Simulation summary

crystal & symmetry & case & theory & remark & result & lab value \\
\hline
CrGeSbO$_{6}$ & No. 102 & - & r2SCAN+U & - & free energy of adsorbed OH 0.87 eV; free energy of the step from OH to O 1.36 eV; distance from 1.6 eV of the free energy of the step from OH to O 0.24 eV & - \\
Sc2WO6 & P321 & electrons & r2SCAN + spin-orbit coupling & - & Seebeck coefficient at 300 K (doping 1e+18 per cm³) -598 μV/K; Seebeck coefficient at 300 K (doping 1e+19 per cm³) -399 μV/K; Seebeck coefficient at 300 K (doping 1e+20 per cm³) -204 μV/K; Seebeck coefficient at 300 K (doping 1e+21 per cm³) -39 μV/K & - \\
RuO$_{2}$(100) (P4$_{2}$/mnm) on a TmNiSb(110) (F$\bar{4}$3m) substrate & - & - & r2SCAN+rVV10 & - & shortest distance across 1.84 Å; interface dipole 1.93 eV & - \\
Co2AuSi4 & R-3m & - & DFT-r2SCAN & - & volume 13.8 Å³/atom & - \\
YHf2NiCu2Al3 & Amm2 & - & DFT-r2SCAN & - & interband ε2 (3 eV) 13; interband ε2 (5 eV) 8.1 & - \\
Fr$_{2}$NbOF$_{5}$ & No. 107 & -3% uniaxial strain along [100] & r2SCAN+rVV10 & - & calculated band gap 4.95 eV & - \\
Ba$_{2}$GeTe$_{5}$ & No. 8 & - & r2SCAN+rVV10 & - & shear modulus 8.3 GPa; Young's modulus 22.5 GPa; Poisson ratio 0.35; density 5.41 g/cm³; hydrostatic bulk modulus 24.1 GPa; universal anisotropy index 8.9 & Ba2GeTe5 (orthorhombic): density 5.863 g/cm³ (single crystal, X-ray density) \\
LaSF & No. 129 & +0.5% biaxial strain in the (001) plane & DFT-PBEsol & without LO-TO splitting & highest zone-center phonon frequency 334 cm-1 & - \\
MnSb$_{2}$F$_{8}$ & No. 12 & - & r2SCAN+U+rVV10 & - & elastic constant (C46) 10.0 GPa & - \\
eta-AuSn4 & Ccce & - & DFT-r2SCAN & - & lattice constant a 6.492 Å; lattice constant b 12.04 Å; lattice constant c 6.536 Å; density 8.737 g/cm³; mean distance to the nearest neighbour 2.892 Å; shortest distance from Au to its first shell of neighbours 2.892 Å & a = 6.516 Å (298 K, Bond X-ray diffractometry, on the paper's own axes); AuSn4 (η, PtSn4 type, Aea2): density 9.2 g/cm³ \\
Ti$_{2}$Ir$_{2}$CoCuAl$_{2}$ & No. 115 & spins parallel & DFT-r2SCAN & - & calculated band gap 0.00 eV & - \\
GeS & P3m1 & +1% biaxial strain in the (0001) plane & r2SCAN+rVV10 & - & lowest optical phonon at the zone centre (negative if imaginary) 240.9 cm⁻¹ & - \\